Calculated properties

| Formula | Symmetry | Case | Method | Remark | Result | observed |
|---|---|---|---|---|---|---|
| K2DyPuO6 (potassium dysprosium plutonium oxide) | Fm-3m, No. 225 | - | r2SCAN | - | electron effective mass m* 12.00 m₀ | - |
| ZnNi4O6 (zinc nickel oxide) | Cmcm, No. 63 | - | PBEsol+DMFT at 600 K | - | smaller of the magnetic-ion shares of the valence and conduction band edge states in DMFT, taken as 0 when no gap exists or a wide band sets it 0.00 % | - |
| Y2Co(SO4)2(TeO3)2 | P-1, No. 2 | - | r²SCAN+U | - | electron effective mass along a 21 m₀ | - |
| Rb6AlAs3 | P21/m | - | r²SCAN+rVV10 | - | hole effective mass at 7° from the c* axis 1.2 m₀; m_h* (∥ b) 2.3 m₀; hole effective mass at 7° from the a axis 2.7 m₀ | - |
| TlSr2YCu2O7 | Pmm2, No. 25 | - | HSE06 | - | calculated direct band gap 2.99 eV; calculated band gap with SOC 2.16 eV | - |
| BaCaO2 | Pnma | Mn on Ca's site | r²SCAN with HSE06 band edges | - | zero-phonon transition energy for hole capture by the q = 0 defect 2.31 eV | - |
| Y6Pt2C (yttrium platinum carbide) | P2_1/c, No. 14 | - | HSE06 | - | mean free path above which phonons carry half of the heat at room temperature (Boltzmann transport, HSE06) 23.8 nm; relative weight of the four-phonon channel in the scattering of phonons that carry heat, from HSE06-based Boltzmann transport at room temperature 16.9 % | - |
| La2CdRhO6 (lanthanum cadmium rhodium oxide) | P2_1/c, No. 14 | - | r2SCAN | - | Bader volume averaged over La sites 18.0 Å^3; Bader volume averaged over Cd sites 13.3 Å^3; Bader volume averaged over Rh sites 10.8 Å^3; Bader volume averaged over O sites 12.5 Å^3 | - |
| TiWIr6 intermetallic | P-6m2, No. 187 | - | r2SCAN | - | real part of the dielectric function at 633 nm 21; optical dielectric constant (imaginary part, 633 nm) 33 | - |
| Cu3MgV4O14 (copper magnesium vanadium oxide) | P1, No. 1 | - | r²SCAN shifted to the HSE06 gap | - | refractive index for 589 nm light polarised at an angle of 45° to the a-axis 1.94; n (λ = 589 nm, E at 43° to b) 2.15; n(589 nm) at 31° from c 2.16 | - |
| LuFeO3 | P63cm | - | r²SCAN+U | - | site magnetic moment (max.) 3.86 Bohr magnetons; μ_0M_s 0.00 T; energy gain of the FM state over the most stable alternative spin configuration -144 meV per magnetic atom | ordered moment 2.84 μB (for Fe, 6 K, neutron diffraction); LuFeO3 (orthorhombically distorted perovskite, Pnma): saturation magnetisation 0.0119 T |
| WBe22 | Fd-3m | - | r2SCAN | - | interband imaginary permittivity ε″ at 0.5 eV 45; interband imaginary permittivity ε″ at 0.75 eV 33; interband imaginary permittivity ε″ at 1 eV 28; interband imaginary permittivity ε″ at 1.25 eV 30; interband imaginary permittivity ε″ at 1.5 eV 31; interband imaginary permittivity ε″ at 2 eV 31 | - |
| Ba3SrRhO6 (barium strontium rhodium oxide) | R-3c, No. 167 | at a temperature of 300 K | r2SCAN | - | frequency ω at which the normalized cumulative κ_L of 100 nm grains reaches 50% 66 cm^-1; frequency ω at which the normalized cumulative κ_L of 100 nm grains reaches 90% 198 cm^-1 | - |
| CuAg4Zn5 intermetallic | P4/mmm, No. 123 | - | r2SCAN | - | average net Bader charge per Cu atom -0.19 e; average net Bader charge per Ag atom -0.28 e; average net Bader charge per Zn atom 0.26 e | - |
| LaY2ScS4 (lanthanum yttrium scandium sulfide) | P2/m, No. 10 | - | r2SCAN | - | La 5d electron count per atom (filled states) 2.3; La 4f electron count per atom (filled states) 0.2; E_F-referenced center of mass of the occupied La 4f partial DOS -2.64 eV; Y 4d electron count per atom (filled states) 2.1; Sc 3d electron count per atom (filled states) 1.9; E_F-referenced center of mass of the occupied Sc 3d partial DOS -2.96 eV | - |
| Hf2N2S | Immm, No. 71 | hole trapped by its own lattice distortion | r2SCAN | no self-trapped carrier was found | E_trap 0.00 eV | - |
| CsLiAg2Cl4 (cesium lithium silver chloride) | I-42m, No. 121 | - | r²SCAN+rVV10 | - | ΔE_hull 53 meV per atom; cohesion energy 3.15 eV/atom; crystallographic density D_x 3.98 g/cm3 | - |
| Ti2AlN MAX phase | - | tungsten dissolved at low concentration | r2SCAN | it replaces Al | ΔH_sol at saturation 0.73 eV; volume change -0.6 Å³ per solute atom | - |
| Ca2SnBr6 (calcium tin bromide) | P-31m, No. 162 | - | r²SCAN+rVV10 | - | nearest-neighbour bond length d(Ca–Br) 2.90 Å; nearest-neighbour bond length d(Sn–Br) 2.98 Å | - |
| CsCdMnCl5 (cesium cadmium manganese chloride) | C2/c, No. 15 | - | r²SCAN+U+rVV10 | - | ΔE_hull 73 meV per atom; crystallographic density D_x 3.33 g/cm3 | - |
| Sr5Mg4 | C2/m | - | r2SCAN | - | Bader volume averaged over Sr sites 29.2 Å^3; Bader volume averaged over Mg sites 57.7 Å^3 | - |
| Ba2Mg3AgGe4 | P-4m2 | Ag and Ge on each other's sites, charge: 0 | r2SCAN | - | formation energy of a pair of neighbouring anti-site defects -0.38 eV | - |
| Tb3NS3 | Pnma, No. 62 | - | r2SCAN | - | rms displacement of Tb along the a axis at 298 K 0.083 Å; √⟨u_b²⟩ of Tb at 298 K 0.074 Å; square root of the c-axis mean-square displacement (MSD) of Tb at 298 K 0.085 Å; rms displacement of N along the a axis at 298 K 0.083 Å; √⟨u_b²⟩ of N at 298 K 0.078 Å; square root of the c-axis mean-square displacement (MSD) of N at 298 K 0.078 Å | - |
| BaSr2OsO6(O2) | P2/m, No. 10 | - | r2SCAN | - | Bader volume averaged over Ba sites 23.0 Å^3; Bader volume averaged over Sr sites 15.5 Å^3; Bader volume averaged over Os sites 8.7 Å^3; Bader volume averaged over O sites 12.9 Å^3 | - |
| Ca2BrF3 | Pn-3m, No. 224 | - | PET-MAD-S 1.6 (machine-learned potential) | doubtful: the cell and its end members may not have kept one structure | mixing enthalpy with respect to Fm-3m CaF2 and Fm-3m CaBr2 364.8 meV per atom | - |
| V4O3F9 | P1, No. 1 | - | r²SCAN+U | - | effective density of states in the valence band at room temperature 4.8e+20 cm^-3; energy separation to the next valence band of the same spin 0.03 eV; energy separation between the spin-up and spin-down valence-band maxima 2.47 eV | - |
| ScAuAl4Ge2 (scandium gold aluminum germanide) | R-3m, No. 166 | - | r2SCAN | - | bulk modulus B_0 93 GPa | - |
| LaMn4Ge6 | Cm | - | r2SCAN | - | Bader volume averaged over La sites 22.1 Å^3; Bader volume averaged over Mn sites 12.9 Å^3; Bader volume averaged over Ge sites 21.3 Å^3 | - |
| CuFeCr4Se8 | F-43m | - | r2SCAN | - | magnetization M 0.50 μB per atom | - |
| Sc3Cu4Ga4 | Immm | - | r2SCAN | - | Drude plasma frequency 3.85 eV; square root of the mean-square Fermi velocity 3.68 ×10⁵ m/s; resistivity–mean free path product (ρλ) 13.4 ×10⁻¹⁶ Ω m²; minimum plasma frequency 3.59 eV; maximum plasma frequency 4.14 eV; resistivity–mean free path product along the best axis 12.0 ×10⁻¹⁶ Ω m² | - |
| Nb3WB4 (niobium tungsten boride) | Cm, No. 8 | - | HSE06 | - | min. optical phonon freq. at Γ (imag. as negative) 184.9 cm^-1 | - |
| Ag4Au4Al intermetallic | I4/mmm, No. 139 | - | r2SCAN | - | perceptual lightness L* 93; colour parameter a* -3; CIELAB b* 17; C* value in CIELAB color space 17 | - |